[PET-MAD-S 1.6 (machine-learned potential)] B₄AlP₃Sb₂ (space group Imm2): volume per atom = 15.6 A^3/atom
[PET-OMAD-S (machine-learned potential)] Ge₂Si₉C₅ (space group R3m): volume per atom = 14.3 A^3/atom
[r2SCAN+SOC] MoOs₃ (space group Pmmn), +0.75% biaxial strain in the (100) plane: volume per atom = 14.5 A^3/atom
[PBEsol] germanium diselenide (space group I4̄2d), +2.4% biaxial strain in the (001) plane: volume per atom = 27.2 A^3/atom
[HSE06] scheelite calcium tungsten oxide: volume per atom = 13.2 A^3/atom; vs measured: volume = 13.02 Å³/atom (298 K, diffraction)
[r2SCAN] GaAlN2 (space group Pmmn), at 4 GPa: volume per atom = 8.7 A^3/atom
[r2SCAN] Cs4Pb3F10 (space group I4/mmm): volume per atom = 23.5 A^3/atom
[r2SCAN+rVV10] C₂H₃KN₄O₄ (space group P2₁/c): volume per atom = 10.6 A^3/atom; vs measured: volume = 11.22 Å³/atom (296 K, diffraction)
[r2SCAN+rVV10] Ca7SeCl12 (space group R-3): volume per atom = 29.0 A^3/atom
[PET-OMat-S (machine-learned potential)] MgCd₂Se₃ (space group Cc): volume per atom = 28.9 A^3/atom
[r2SCAN+rVV10] MnS6Br2 (space group C2/m): volume per atom = 23.9 A^3/atom
[PET-OMat-S (machine-learned potential)] Ru₂CuAl₃ (space group Cmmm): volume per atom = 13.4 A^3/atom
[optB88-vdW] Ga₅N₂As₃ (space group R3m): volume per atom = 19.2 A^3/atom
[r2SCAN+U] thortveitite-type manganese(II) pyrophosphate: volume per atom = 11.5 A^3/atom; vs measured: volume = 11.45 Å³/atom (diffraction)
[r2SCAN] beta1-Cu₃Al (space group Fm3̄m), +1% biaxial strain in the (111) plane: volume per atom = 12.3 A^3/atom
[PBEsol] germanium(II) oxide (space group P2₁3): volume per atom = 14.1 A^3/atom
[HSE06] Mo₅RuCuAl (space group Pmm2): volume per atom = 14.4 A^3/atom
[HISS] TiWAl (space group Fmm2): volume per atom = 15.7 A^3/atom
[r2SCAN] MgGa₂SnN₄ (space group Pc): volume per atom = 12.6 A^3/atom
[r2SCAN+rVV10] Na₃SeS₂ (space group P6̄2m): volume per atom = 23.0 A^3/atom
[MACE-MPA-0 (machine-learned potential)] SrB2PbS6 (space group R-3): volume per atom = 24.4 A^3/atom
[PET-MAD-S 1.6 (machine-learned potential)] Ga₅P₂AsSb₂ (space group I4̄m2), -1% biaxial strain in the (001) plane: volume per atom = 23.7 A^3/atom
[r2SCAN] TiNb6Rh (space group Cmmm): volume per atom = 17.2 A^3/atom
[rVV10] RhAlBr6 (space group C2): volume per atom = 27.0 A^3/atom
[SCAN+rVV10] GeSb₄STe₆ (space group P3̄m1): volume per atom = 30.1 A^3/atom
[r2SCAN+rVV10] In2ThSnTe4 (space group P2/m): volume per atom = 34.8 A^3/atom
[AM05] rock-salt ZnO (space group Fm-3m), +1.5% biaxial strain in the (110) plane: volume per atom = 9.9 A^3/atom; vs measured: unstrained ZnO (P63mc): volume = 11.90 Å³/atom (293 K, diffraction)
[HSE06] CaCo₂SiSb (space group I4mm), +1.2% biaxial strain in the (001) plane: volume per atom = 17.0 A^3/atom
[r2SCAN] Ni₃Fe₂Pt (space group P1): volume per atom = 11.9 A^3/atom
[r2SCAN] Sr₂Cu₃Al₆ (space group P6̄2m): volume per atom = 19.9 A^3/atom
[PBEsol] La₈AgAuAl₂ (space group I4/mmm): volume per atom = 28.1 A^3/atom
[r2SCAN] Cu₂InAlSeS₃ (space group P1): volume per atom = 20.5 A^3/atom